DFT results

| compound | space group | system | experiment | theory | remark | computed band gap [eV] |
|---|---|---|---|---|---|---|
| AlPS4 | I222, orthorhombic | - | - | GW (G0W0@r2SCAN) | - | 4.59 |
| MoTe2 | P63mc, hexagonal | two-dimensional (2D) nanosheet, 3 ML | MoTe2 (P63/mmc): optical gap 1.1 eV (nanostructure, 1 layer, absorption spectrum) | MS1 | - | 1.06 |
| cubic Pb2ScNbO6 | - | - | Pb2ScNbO6 (alloy, Pm-3m): band gap 3.2 eV (optical absorption edge) | r2SCAN+rVV10+SOC | - | 2.63 |
| MgHg2S3 | Cc, monoclinic | - | - | DFT (LDA) | - | 0.50 |
| SmCo2Si2 | I4/mmm | - | - | DFT-PBEsol | 4f levels left out | 0.00 |
| Ba2Cu2In | Cmmm, orthorhombic | - | - | DFT-r2SCAN | - | 0.00 |
| Fe3Co4Pd3 | P3m1, trigonal | - | - | optB86b-vdW | - | 0.00 |
| LaSe2Cl2 | C2/m, monoclinic | - | - | optPBE-vdW | doubtful: the gap is so narrow that the bands may be crossed or inverted | 0.11 |
| BeB2O4 | I-42d, tetragonal | - | - | DFT-HSE06 | - | 9.57 |
| GeSi3 | I-42d | -1.5% uniaxial strain along [100] | - | DFT (LDA) | - | 0.22 |
| Ca3PtIn5 | P-62m, hexagonal | - | - | DFT-r2SCAN | - | 0.00 |
| Ag3Rh3Ir6Al4 | Cm | on the lattice of Ag3Rh3Co6Al4 | - | DFT-HSE06 | - | 0.00 |